Simulation summary

optPBE-vdW gives MnAl in Pm3̄m (-0.8% biaxial strain in the (110) plane) a magnetic moment per atom of 0.92 μB/atom. r2SCAN gives Ni₂PtCu₃ in R3̄m a magnetic moment per atom of 0.21 μB/atom. r2SCAN+rVV10 predicts that Ra₂GeS₄ in Pnma has a magnetic moment per atom of 0.00 μB/atom. r2SCAN+rVV10 predicts that AgSbTe in C2/m has a magnetic moment per atom of 0.00 μB/atom. r2SCAN+rVV10 predicts that Ca6GaN5 in P63/mcm has a magnetic moment per atom of 0.00 μB/atom. r2SCAN predicts that Ti₁₇O₃₂ in C2/m (remark: the magnetic order is undecided) has a magnetic moment per atom of 0.03 μB/atom. r2SCAN gives Sc₁₆ZrGe₁₅O₅₆ in R3̄m a magnetic moment per atom of 0.00 μB/atom. PBEsol+SOC gives anti-ThCr2Si2-type Er₂BiO₂ a magnetic moment per atom of 1.07 μB/atom. r2SCAN gives CaFe6Ge6 in Immm a magnetic moment per atom of 0.00 μB/atom. r2SCAN predicts that Y3Fe2In in P4/mmm (remark: doubtful: it relaxed to a cell whose proportions differ from the given one's by over 8%) has a magnetic moment per atom of 0.62 μB/atom. r2SCAN predicts that PuNi3-type ThFe₃ has a magnetic moment per atom of 1.63 μB/atom. In the lab, it shows a saturation moment per atom of 1.03 μB (PuNi3 type, 0 K). r2SCAN gives Ca₂IrO₄ in Cmmm a magnetic moment per atom of 0.00 μB/atom. r2SCAN gives NiRh₂S₂ in Ibam a magnetic moment per atom of 0.00 μB/atom. r2SCAN predicts that CrFe₂Ni₅ in I4/mmm (-2% biaxial strain in the (001) plane) (remark: doubtful: it relaxed to a cell whose proportions differ from the given one's by over 8%) has a magnetic moment per atom of 1.61 μB/atom. r2SCAN predicts that NiPt in Cmm2 has a magnetic moment per atom of 0.58 μB/atom. When Ni0.5Pt0.5 (alloy, Fm-3m) is measured, the saturation moment per atom is 0.22 μB (average moment per atom). BEEF-vdW predicts that a (101̄1) slab of Nb₆Mn₇ in R3̄m (8.2 Å film) has a magnetic moment per atom of 0.42 μB/atom.